First-principles data

1. rhombohedral TlAgB2Br8 (R-3): HSE computed band gap 4.61 eV
2. BaSiTe3 (P-1): HSE computed band gap 1.56 eV
3. trigonal CMn2 (P-3m1): r²SCAN computed band gap 0.00 eV
4. BaSnMoO6 (P-1): r²SCAN computed band gap 2.93 eV
5. α-tin monosulfide, +2% biaxial strain in the (100) plane, other dimensions held: HSE computed band gap 1.73 eV [measured: unstrained SnS (orthorhombic, Pnma): band gap = 1.1 eV (approximate)]
6. triclinic Ag4AuRu3(SO4)8 (P-1): HSE computed band gap 1.37 eV
7. trigonal InGa5AsSb5 (P3m1): B1WC computed band gap 0.82 eV
8. monoclinic CuCd2InSe4 (Cm): HISS computed band gap 1.19 eV [measured: CuCd2InSe4 (alloy, F-43m): band gap = 1.05 eV]
9. Rb2Sn(OH)6 (R-3): HSE computed band gap 5.63 eV
10. TlMgUCl6 (P-31c): HSE computed band gap 3.09 eV
11. monoclinic CdAsI (P2_1/m), +3% biaxial strain in the (001) plane: r2SCAN+D3(BJ) computed band gap 0.00 eV
12. tetragonal EuOI (europium oxyiodide) (P4/nmm): HSE computed band gap 1.34 eV
13. monoclinic C4Te6 (P2_1/c): r2SCAN0 computed band gap 1.63 eV
14. orthorhombic Ca2Mn3AgGe4 (C222): HSE computed band gap 0.00 eV
15. Ta6Mo (I4/mmm): HSE computed band gap 0.00 eV
16. LuV0.75As0.25O4 (I4_1/amd), random substitutional alloy: HSE computed band gap 4.72 eV
17. monoclinic LiAg3Ru2O6 (C2/m): r²SCAN computed band gap 0.00 eV [measured: band gap = 0.1 eV (powder, optical conductivity)]
18. cubic Ba2RuZnO6 (Fm-3m): HSE (remark: not the ground state; doubtful: the run may have ended in a false, metastable or unconverged electronic or spin state) computed band gap 0.00 eV
19. KBiCuBr6 (C2): HSE computed band gap 1.89 eV
20. rhombohedral Na4YNp3Se8 (R-3m): r2SCAN+rVV10 computed band gap 0.69 eV
21. monoclinic Y9HgTaMo5O32 (P2): HSE computed band gap 2.58 eV
22. orthorhombic KBePO4 (potassium beryllium phosphate) (Pna2_1): HSE computed band gap 7.21 eV
23. orthorhombic La3Cu2Ga (Cmmm): r²SCAN computed band gap 0.00 eV
24. monoclinic Cs2NaLi2I5 (C2/m): HSE computed band gap 4.99 eV
25. trigonal SrTa2O6 (strontium metatantalate) (P-31m), (11-20) slab, 7.9 Å film: HISS computed band gap 6.65 eV [measured: bulk SrTa2O6 (Pnma): band gap = 4.4 eV (powder, diffuse-reflection absorption spectroscopy)]
26. orthorhombic In3GaN3Sb (Pmm2): HSE computed band gap 0.00 eV
27. BiSeO (I4/mmm), +2% uniaxial strain along [001], other dimensions held: r2SCAN0 computed band gap 2.03 eV
28. monoclinic Au2ZnSiS3Se (Cm): GW (G0W0@HSE06) computed band gap 2.11 eV
29. Mg3As2 (R-3c): HSE computed band gap 1.52 eV [measured: Mg3As2 (cubic, Ia-3): band gap = 2.6 eV]
30. tetragonal CsAgCaH4 (I4mm): r²SCAN computed band gap 1.97 eV
31. K3TlPu2Se6 (C2/m): HSE computed band gap 0.57 eV
32. monoclinic K2CuGa3Se6 (C2/c), on the r2SCAN+rVV10 structure: LC-ωPBE computed band gap 7.03 eV